DFT results

HfZrPt in P4/mmm | r2SCAN | ρ × λ (worst axis): 16.0 ×10⁻¹⁶ Ω m²
Hf3TiC4 in Cmmm | SOGGA | formation energy from the elements: -0.95 eV/atom
V3S4 (trivanadium tetrasulfide) in P63/m | r2SCAN | average phonon frequency ⟨ω⟩: 249 cm^-1 | T_D derived from the average phonon frequency: 478 K | widest phononic band gap: 28 cm^-1 | zero-point energy correction: 46.4 meV atom⁻¹ | isochoric specific heat capacity (298 K): 0.545 J/g·K
Sc4SiN3 in P63/mmc | r2SCAN | CIELAB lightness L*: 68 | redness (a*): 7 | CIELAB b*: 4 | chroma (C*_ab): 8
Mg2V2O7 (magnesium pyrovanadate) in C2/m | r2SCAN | cell volume per atom: 12.0 Å^3/atom [experiment: Mg2V2O7 (P-1): volume 12.13 Å³/atom (diffraction)]
RbScTe2 in R-3m | PET-OMat-S (machine-learned potential) | elastic stiffness constant C44: 18.51 GPa | Poisson's ratio (Hill): 0.248 | isotropic aggregate V_P: 3.376 km s⁻¹ | speed of sound (shear waves, polycrystal): 1.953 km s⁻¹ | Debye temperature Θ_D from the average sound velocity: 197.8 K
cubic NaBr (110) grown on rhombohedral Ga7Te10 (01-12) | r2SCAN+rVV10 | work of separation: 0.307 J m⁻² | shortest distance across the interface: 2.47 Å | interface dipole potential: -1.18 eV
Hf3Co2Ge3 in Cmcm | HSE06 | formation energy from the elements: -0.57 eV/atom
Pd3Pt3Ga2 in Pmmm | r2SCAN | imaginary part of the interband dielectric function at 3 eV: 16 | imaginary part of the interband dielectric function at 5 eV: 6.1
CaMn2SnO6 in R3 | HSE06 | optical dielectric constant: 5.92 | real part of the refractive index: 2.43 | birefringence: 0.146 | reflectance in the transparent region below the gap: 0.174 | optical polarizability: 17.3 Å³ per formula unit
Y3Mg5 in Cmmm, (010) surface, YMg3 termination above Y | r2SCAN | electron work function: 3.43 eV
TaVRh2 in P4/mmm | r2SCAN | N(E_F): 0.53 per eV per atom
Mg2PdAgAu4 in P4/mmm | r2SCAN | CIELAB lightness L*: 83 | redness (a*): 6 | CIELAB b*: 3 | chroma (C*_ab): 7
Ho2Se3 (holmium(III) selenide) in Fddd, T = 600 K | r2SCAN+rVV10 | phonon frequency below which 50% of the heat is carried: 33 cm^-1 | phonon frequency below which 90% of the heat is carried: 77 cm^-1
Fe2CuGe2 in Pmma | r2SCAN | bulk modulus B: 119 GPa
Ba5SrAg2 in Immm | r2SCAN | ρ × λ (worst axis): 54.7 ×10⁻¹⁶ Ω m²